| Crystal | Space group | Case | experiment | Functional | Remark | Result |
|---|---|---|---|---|---|---|
| film of KCl(100) on rhombohedral Al₂O₃(011̄2) | - | - | - | r2SCAN+rVV10 | - | ideal work of separation (W_sep) 0.422 J m⁻²; minimum interfacial distance 2.47 Å; interface dipole potential -1.59 eV |
| Ru3NbN4 | Pm-3m | - | - | PBEsol | doubtful | net spin moment 0.1 μ_B/atom |
| NiIr2 | Immm | - | - | r2SCAN | - | max. phonon frequency 243 1/cm; first moment of the normalized phonon density of states 164 1/cm; Debye characteristic temperature from the first moment of the phonon spectrum 314 K; widest phononic band gap 0 1/cm; zero-point energy 30.5 meV/atom; gravimetric heat capacity at constant volume (298 K) 0.160 J/g·K |
| monoclinic Yb₄O₄Se₃ | C2/m | - | - | r2SCAN | - | average QTAIM charge of Yb 2.01 e; average QTAIM charge of O -1.40 e; average QTAIM charge of Se -0.81 e |
| tetragonal Zr₆MoAg | I4/mmm | - | - | r2SCAN | - | interband contribution to ε_2 at 3 eV 16; interband contribution to ε_2 at 5 eV 8.2 |
| delafossite CuScO₂ | R3̄m | neutral V_{Cu}, Cu-rich | - | r2SCAN | - | unrelaxed defect formation energy 1.76 eV; change in total magnetization 1 μ_B |
| orthorhombic Sc₂TeSe₂ | Immm | Seᵢ | - | r2SCAN+rVV10 with HSE06 band edges | further charges may be stable | zero-phonon energy for hole capture at a centre of charge -1 1.16 eV; reorganisation energy λ for hole capture by a centre of charge -1 0.56 eV; mean energy of the phonons coupled to hole capture by a centre of charge -1 20 meV; lower limit on the Huang–Rhys factor for hole capture by a center of charge -1 28.7; classical energy barrier for hole capture by multiphonon emission at charge -1 0.16 eV; photoluminescence peak energy for radiative recombination of a valence-band hole with the defect in charge state -1 0.60 eV |
| orthorhombic CuTiGe | Pnma | (010) surface plane, 7.6 Å film | - | LDA | - | electron work function 4.5 eV |
| chalcopyrite AgGaSe₂ | I4̄2d | - | volume 24.42 Å³/atom (diffraction) | PET-MAD-S 1.6 (machine-learned potential) | - | average volume per atom 25 Å^3/atom |
| monoclinic K₃NaAu₂As₂ | Pm | at 2 GPa | - | r2SCAN | - | average volume per atom 26 Å^3/atom |
| monoclinic Zr₂Pd₄Cu₃ | C2/m | - | - | r2SCAN | - | volume-normalized absorption cross section of a small nanosphere in water (400–700 nm) 12 μm²/μm³; volume-normalized absorption cross section of a small nanosphere in water (700–1350 nm) 5.4 μm²/μm³ |
| rhombohedral RbNaCa₂Cl₆ | R3 | - | - | r2SCAN+rVV10 shifted to the HSE06 gap | - | long-wavelength limit of the optical refractive index n_∞ 1.62; electronic dielectric constant 2.64; optical constant n at 589 nm 1.64; birefringence in the long-wavelength limit 0.006; Δn(589 nm) 0.006; reciprocal dispersive power 46 |
| rhombohedral CaGeS₂O₈ | R3̄m | - | - | r2SCAN | - | average volume per atom 12 Å^3/atom |
| demicheleite-(Br) (BiSBr) | - | - | optical gap 1.96 eV (optical absorption) | HSE06 | - | computed bandgap 2.7 eV |
| tetragonal Sc₄ZrHg | P4/mmm | - | - | HSE06 | - | lowest optical-branch frequency at the BZ center (negative for an imaginary mode) 61.61 1/cm |
| triclinic C₁₁H₁₁NOS₂ | P1̄ | - | - | r2SCAN+rVV10 | - | electron effective mass at 8° from the normal to the bc plane 1.7 m_0; effective mass of electrons at an angle of 2° to the crystallographic b axis 5.3 m_0 |
| orthorhombic AgGaTeSe | I2₁2₁2₁ | holes in the valence band | - | r2SCAN+SOC | The undoped crystal's own electrons and holes change the coefficient by 10 μV/K or more up to 10¹⁸ per cm³ at 900 K, and the second set's often at heavier doping and lower temperature too. Those values hang on the gap, and on giving electrons and holes the same relaxation time. r2SCAN usually makes a gap too narrow. HSE06 gives these bands a gap of 1.18 eV | largest ratio of power factor to scattering time at room temperature 6.3 ×10¹⁰ W/(m K² s); largest ratio of power factor to scattering time at 600 K 20 ×10¹⁰ W/(m K² s); largest ratio of power factor to scattering time at 900 K 32 ×10¹⁰ W/(m K² s) |
| AgAu3Sn | C2/c | (110) surface, 9.1 Å film | - | r2SCAN | - | density of states within about 0.2 eV of the Fermi energy 0.251 states/eV per atom |
| C18H12N2O2 | C2 | - | - | rVV10 | - | electron band mass 3.56 m_0 |
| monoclinic BaTi₅O₁₁ | P2₁/c | small hole polaron | - | r2SCAN | - | self-trapping energy 0.63 eV; E_t − E_v 1.73 eV; strain energy of the distorted lattice 1.10 eV; hopping barrier 0.35 eV |
| Si₂N₂O glass | - | Tl_{Si}, mean over sites | - | HSE06 | this method missed its lab check in oxides; a learned potential made the glass; only 2 of 6 sites gave a value | vertical transition level (-1 → 0) relative to the valence band maximum 0.25 eV; -1 → 0 charge transition level below the conduction band bottom, atoms fixed in the relaxed structure of charge state -1 4.38 eV |
| cubic Sc₆Rh₇Al₁₆ | Fm3̄m | (100) surface plane, top layer 4 Al, then Sc | - | r2SCAN | - | electron work function 4.2 eV |
| PrRhGe3 | I4mm | - | - | r2SCAN | - | interband contribution to ε_2 at 0.5 eV 31; interband contribution to ε_2 at 0.75 eV 29; interband contribution to ε_2 at 1 eV 31; interband contribution to ε_2 at 1.25 eV 26; interband contribution to ε_2 at 1.5 eV 29; interband contribution to ε_2 at 2 eV 25 |
| rhombohedral KCmTe₂ | R3̄m | - | - | r2SCAN+rVV10 | - | energy separation to the next valence band of the same spin 0.00 eV |
| Ba3Bi2O8 | R-3m | - | - | r2SCAN | - | average volume per atom 19 Å^3/atom |
| monoclinic La₂Co₂Sn | C2/c | - | - | r2SCAN | - | net spin moment 0.0 μ_B/atom |
| tetragonal Co₂Ru₂GeSi | P4mm | - | - | WC | - | density of states within about 0.2 eV of the Fermi energy 1.110 states/eV per atom; spin polarization near E_F -3.38 %; largest atomic spin magnetic moment 0.968 μ_B |
| film of Na(111) on LaSn₃(111), lattice match 2 | - | - | - | r2SCAN+rVV10 | - | ideal work of separation (W_sep) 0.777 J m⁻²; minimum interfacial distance 3.10 Å; junction contact potential -1.04 eV |
| hexagonal BaCaSi | P6̄2m | - | - | r2SCAN | - | average volume per atom 33 Å^3/atom |
| Hf3Zr | P63/mmc | - | - | r2SCAN | - | plasma frequency 4.04 eV; r.m.s. Fermi speed 4.79 ×10⁵ m/s; resistivity–mean free path product (ρλ) 15.0 ×10⁻¹⁶ Ω m²; smallest intraband plasma frequency 3.91 eV; maximum plasma frequency 4.30 eV; ρλ product along the best axis 12.5 ×10⁻¹⁶ Ω m² |
| CaSnS2 | R-3m | (10-14) surface | - | r2SCAN+rVV10 | - | surface energy γ 0.4 J m⁻² |
| tetragonal LaRh₂B₂N | I4/mmm | - | - | PET-OMAD-S (machine-learned potential) | - | lowest optical-branch frequency at the BZ center (negative for an imaginary mode) 56.99 1/cm |